MgZnTe2 (P-4m2), Mg self-interstitial / r2SCAN+rVV10 with HSE06 band edges / unpaired electrons (charge +2) 0.00 / unpaired electrons (charge +1) 1
Zr3Ru2Zn (P4/mmm) / r²SCAN / states at the Fermi level per eV per atom of its element (Zr 4d) 0.25 / states at the Fermi level per eV per atom of its element (Ru 4d) 0.16 / states at the Fermi level per eV per atom of its element (Zn 3d) 0.006
Cd2Zn3S2Te3 (R3m), neutral Zn interstitial, 30-atom cell, from the pure elements / MS-PBEl (remark: doubtful: it includes the strain energy of another functional's geometry) / formation energy 1.2 eV
K3LiPtO4 (C2/c) / r²SCAN / distance to the next valence band of its spin 0.15 eV
Hf3Zr5N2 (Ibam) / r²SCAN / volume 19 Å³/atom
LaNi2PN (Cmcm) / PBEsol / volume 13 Å³/atom
La3ReO8 (Cmcm) / r²SCAN / electron density of states mass 6.1 m_e / effective density of conduction states at 300 K 3.7e+20 per cm³ / distance to the next conduction band 0.17 eV / hole mass 4.5 m_e / hole density of states mass 8.4 m_e / effective density of valence states at 300 K 6.1e+20 per cm³
Sr5Te4Se (I4/mmm) / r2SCAN+rVV10 / elastic constant (C11) 68.4 GPa / elastic constant (C12) 33.9 GPa / elastic constant (C13) 11.2 GPa / elastic constant (C33) 92.2 GPa / elastic constant (C44) 17.2 GPa / elastic constant (C66) 40.2 GPa
amorphous Si76Al24 oxynitride with 32% N / a learned potential / density 2.662 g/cm³ / number density 79.681 atoms/nm³ / mean coordination of the cations 4.047
Ta2NbN3 (Amm2) / r²SCAN / density 12.73 g/cm³ / mean distance to the nearest neighbour 2.219 Å / lattice constant a 2.882 Å / lattice constant b 2.942 Å / lattice constant c 15.29 Å / mean distance from the Nb site to its 6 nearest neighbours 2.240 Å
Ag2Au2Al (C2/m) / HSE06 / formation energy -0.2 eV/atom
CrIr3 (Pm-3m), (110) face, outermost layer a half-occupied layer of CrIr, subsurface 2 Ir / r²SCAN / work function 4.6 eV
HfNbZn (Amm2) / r²SCAN / permittivity at 633 nm (ε1) 1.7 / permittivity at 633 nm (ε2) 22
BiGeF7 (P21), CB electrons / r2SCAN with spin–orbit coupling / Seebeck coefficient at 600 K (doping 1e+18 per cm³) -644 μV/K / Seebeck coefficient at 600 K (doping 1e+19 per cm³) -447 μV/K / Seebeck coefficient at 600 K (doping 1e+20 per cm³) -258 μV/K / Seebeck coefficient at 600 K (doping 1e+21 per cm³) -117 μV/K
amorphous Ta93W7 oxide / r2SCAN+rVV10 (remark: a learned potential made the glass) / density 7.264 g/cm³ / Young's modulus 86.080 GPa / mean coordination of the cations 5.536 / mean bond length 1.940 Å / formation energy -2.959 eV/atom
TiV3C4 (I4/mmm) / r²SCAN / spin polarisation of the current, negative for the minority spin 0.00 % / lowest plasma frequency of any direction 4.24 eV / highest plasma frequency of any direction 5.46 eV / resistivity times mean free path 8.4 10⁻¹⁶ Ω m² / resistivity times mean free path, along the best axis 7.6 10⁻¹⁶ Ω m² / resistivity times mean free path, along the worst axis 10.7 10⁻¹⁶ Ω m²
L12 LaPd3 / PBEsol / formation energy -0.8 eV/atom
Zr3Ru2RhGa3 (P-62m) / r²SCAN / elastic constant (C11) 244 GPa / elastic constant (C12) 125 GPa / elastic constant (C13) 146 GPa / elastic constant (C33) 174 GPa / elastic constant (C44) 73.0 GPa
Li2In2TeSe3 (C2) / MACE-MPA-0 (machine-learned potential) / lowest optical phonon at the zone centre (negative if imaginary) 55.65 cm⁻¹
farringtonite Mg3(PO4)2 (P21/c) / r²SCAN / mean linear thermal expansion (100 K) 2.4 ppm/K / mean linear thermal expansion (200 K) 5.9 ppm/K / mean linear thermal expansion (300 K) 7.7 ppm/K / mean linear thermal expansion (400 K) 8.7 ppm/K / mean linear thermal expansion (500 K) 9.3 ppm/K / mean linear thermal expansion (700 K) 9.9 ppm/K; vs experiment: linear thermal expansion coefficient 7.97 10⁻⁶/K (farringtonite, Mg3(PO4)2-I, 293 K, high-temperature powder XRD)
AgTaCl6 (R-3), +1.5% biaxial strain in the (0001) plane, other dimensions held / HSE06 / calculated band gap 3.4 eV
Sr2PtTeO6 (C2/m), CB electrons / HSE06 with spin–orbit coupling / highest power factor over relaxation time (300 K) 17 ×10¹⁰ W/(m K² s) / highest power factor over relaxation time (600 K) 38 ×10¹⁰ W/(m K² s) / highest power factor over relaxation time (900 K) 52 ×10¹⁰ W/(m K² s)
AgMg2AlTe4 (I-4) / r2SCAN+rVV10 / formation energy -0.7 eV/atom
AgZn3InS5 (P1), C in an interstitial position / the study of a defect (r2SCAN, against HSE06's band edges) / defect's formation energy in mid-gap, under the growth that favours it 4.46 eV / interstitial's formation energy in mid-gap, from its element 4.46 eV